Calculated properties

Within DFT-r2SCAN, Sr3Pt2P4 in C2/m, #12 is found to have a shear modulus of 48.5 GPa, a Young's modulus of 122 GPa, a Poisson ratio of 0.26, a density of 6.65 g/cm³, a hydrostatic bulk modulus of 81.3 GPa and a universal anisotropy index of 0.29.
MgHg2S3 in Imm2 was studied in r2SCAN+rVV10, where its shear modulus equals 15.3 GPa, its Young's modulus equals 42.4 GPa, its Poisson ratio equals 0.38, its density equals 5.90 g/cm³, its hydrostatic bulk modulus equals 61.2 GPa and its universal anisotropy index equals 1.4.
Within DFT-r2SCAN, Ti3NiIr2GaAl2 in Amm2, #38 is found to have a shear modulus of 95.6 GPa, a Young's modulus of 245 GPa, a Poisson ratio of 0.28, a density of 8.95 g/cm³, a hydrostatic bulk modulus of 185 GPa and a universal anisotropy index of 0.07.
SrAs2P in C2/m, #12 was studied in DFT-r2SCAN, where its shear modulus equals 22 GPa and its Young's modulus equals 58 GPa.
SrPd2Bi2 in P21/m was studied in r2SCAN+rVV10, where its shear modulus equals 16.6 GPa, its Young's modulus equals 46.5 GPa, its Poisson ratio equals 0.40, its density equals 9.50 g/cm³, its hydrostatic bulk modulus equals 74.8 GPa and its universal anisotropy index equals 0.44.
Within DFT-r2SCAN, NiPt6Al in Fmmm is found to have a shear modulus of 59.4 GPa, a Young's modulus of 165 GPa, a Poisson ratio of 0.39, a density of 17.9 g/cm³, a hydrostatic bulk modulus of 243 GPa and a universal anisotropy index of 4.2.
Mg2InTaO6 in R3, #146 was studied in DFT-r2SCAN, where its shear modulus equals 86 GPa and its Young's modulus equals 222 GPa.
Within DFT-r2SCAN, CaRu2Ge2B in P4/mmm, #123 is found to have a shear modulus of 87.7 GPa, a Young's modulus of 219 GPa, a Poisson ratio of 0.25, a density of 6.98 g/cm³, a hydrostatic bulk modulus of 142 GPa and a universal anisotropy index of 0.79.
Within DFT-r2SCAN, BiP5 in P2_1/m, #11 is found to have a shear modulus of 31.4 GPa, a Young's modulus of 76.9 GPa, a Poisson ratio of 0.23, a density of 4.54 g/cm³, a hydrostatic bulk modulus of 43.3 GPa and a universal anisotropy index of 0.98.
Ca3LaCr2Ti2O12 in P1 was studied in r2SCAN+U, where its shear modulus equals 107 GPa and its Young's modulus equals 269 GPa.
Mg3ZnAl12 in P4/mmm was studied in DFT-r2SCAN, where its shear modulus equals 38.8 GPa, its Young's modulus equals 99.7 GPa, its Poisson ratio equals 0.29, its density equals 2.84 g/cm³, its hydrostatic bulk modulus equals 77.8 GPa and its universal anisotropy index equals 0.10.
Within r2SCAN+rVV10, La4SnSe2S in Imma, #74 is found to have a shear modulus of 38.0 GPa, a Young's modulus of 96.2 GPa, a Poisson ratio of 0.27, a density of 6.11 g/cm³, a hydrostatic bulk modulus of 68.3 GPa and a universal anisotropy index of 1.8.
ScRuIrSi in F-43m, #216 was studied in DFT-r2SCAN, where its shear modulus equals 118 GPa, its Young's modulus equals 302 GPa, its Poisson ratio equals 0.28, its density equals 10.7 g/cm³, its hydrostatic bulk modulus equals 231 GPa and its universal anisotropy index equals 0.16.
Within DFT-r2SCAN, GaGeO3 in C2/c is found to have a shear modulus of 48 GPa and a Young's modulus of 126 GPa.
VCrAlC in P63mc was studied in DFT-r2SCAN, where its shear modulus equals 134 GPa, its Young's modulus equals 314 GPa, its Poisson ratio equals 0.17, its density equals 5.05 g/cm³, its hydrostatic bulk modulus equals 159 GPa and its universal anisotropy index equals 0.01. In experiments on VCrAlC (MAX 211, P63/mmc), the bulk modulus is 219 GPa (anvil cell compression).
Ca3Ga4 in Immm was studied in DFT-r2SCAN, where its shear modulus equals 21.2 GPa, its Young's modulus equals 54.0 GPa, its Poisson ratio equals 0.27, its density equals 3.83 g/cm³, its hydrostatic bulk modulus equals 32.9 GPa and its universal anisotropy index equals 5.9.
Within r2SCAN+rVV10, Y4AlSe2 in Cmcm, #63 is found to have a shear modulus of 32.0 GPa, a Young's modulus of 83.4 GPa, a Poisson ratio of 0.30, a density of 4.90 g/cm³, a hydrostatic bulk modulus of 69.9 GPa and a universal anisotropy index of 1.2.
Within DFT-r2SCAN, Ta4WRu3 in I4/mmm, #139 is found to have a shear modulus of 103 GPa, a Young's modulus of 273 GPa, a Poisson ratio of 0.33, a density of 15.8 g/cm³, a hydrostatic bulk modulus of 267 GPa and a universal anisotropy index of 0.04.
distorted inverse spinel LiCuVO4 was studied in DFT-r2SCAN, where its shear modulus equals 52 GPa and its Young's modulus equals 134 GPa.
KTl8ScTe6 in I4/m, #87 was studied in r2SCAN+rVV10, where its shear modulus equals 14.4 GPa and its Young's modulus equals 35.8 GPa.
AgAlSiSe4 in I-4, #82 was studied in r2SCAN+rVV10, where its shear modulus equals 16.9 GPa, its Young's modulus equals 44.5 GPa, its Poisson ratio equals 0.31, its density equals 4.55 g/cm³, its hydrostatic bulk modulus equals 39.1 GPa and its universal anisotropy index equals 1.4.
Within r2SCAN+rVV10, Ge2S3 in C2/m, #12 is found to have a shear modulus of 7 GPa and a Young's modulus of 18 GPa. Experimentally, Ge2S3 (amorphous) has a shear modulus of 10.46 GPa (glass, listed for glass transition range).
Sr2AgCuF8 in P-1, #2 was studied in DFT-r2SCAN, where its shear modulus equals 25.5 GPa, its Young's modulus equals 65.2 GPa, its Poisson ratio equals 0.28, its density equals 4.57 g/cm³, its hydrostatic bulk modulus equals 47.6 GPa and its universal anisotropy index equals 0.69.
CaMgIr in Pnma was studied in DFT-r2SCAN, where its shear modulus equals 36.4 GPa, its Young's modulus equals 93.8 GPa, its Poisson ratio equals 0.29, its density equals 6.86 g/cm³, its hydrostatic bulk modulus equals 73.8 GPa and its universal anisotropy index equals 0.33.
LaScTeO6 in P-31c, #163 was studied in DFT-r2SCAN, where its shear modulus equals 56 GPa and its Young's modulus equals 147 GPa.
LiSrYMg3N4 in P3m1, #156 was studied in DFT-r2SCAN, where its shear modulus equals 81 GPa and its Young's modulus equals 197 GPa.
Y-123 (Ba2YCu3O7) was studied in DFT-r2SCAN, where its shear modulus equals 65.3 GPa, its Young's modulus equals 167 GPa, its Poisson ratio equals 0.28, its density equals 6.43 g/cm³, its hydrostatic bulk modulus equals 121 GPa and its universal anisotropy index equals 0.49. In the lab, Ba2YCu3O7 (Pmmm) shows a shear modulus of 63.1 GPa (corrected for porosity, extrapolated to 0 K, by ultrasonic pulse-echo measurement, on a polycrystal), a Young's modulus of 182 GPa (orthorhombic, 300 K, self-flux grown, AFM force spectroscopy), a Poisson's ratio of 0.163 (4.2% porosity), a density of 6.383 g/cm³ (X-ray density) and a bulk modulus of 70.8 GPa (295 K, bulk YBCO with microcracks).
α-Bi2O2(SeO3) was studied in r2SCAN+D4, where its shear modulus equals 25 GPa and its Young's modulus equals 64 GPa.
Within r2SCAN+rVV10, C6H6Au2N4Sn in C2/c, #15 is found to have a shear modulus of 7.4 GPa, a Young's modulus of 19.6 GPa, a Poisson ratio of 0.32, a density of 3.73 g/cm³, a hydrostatic bulk modulus of 10.7 GPa and a universal anisotropy index of 7.9.
Within DFT-r2SCAN, LaAl5 in P6/mmm, #191 is found to have a shear modulus of 35 GPa and a Young's modulus of 92 GPa.
Within DFT-r2SCAN, KBPO4F in Cc, #9 is found to have a shear modulus of 29.2 GPa, a Young's modulus of 70.8 GPa, a Poisson ratio of 0.21, a density of 2.64 g/cm³, a hydrostatic bulk modulus of 37.5 GPa and a universal anisotropy index of 0.89.
Ta2Nb5Au in I4/mmm, #139 was studied in DFT-r2SCAN, where its shear modulus equals 64.3 GPa, its Young's modulus equals 174 GPa, its Poisson ratio equals 0.35, its density equals 12 g/cm³, its hydrostatic bulk modulus equals 192 GPa and its universal anisotropy index equals 0.01.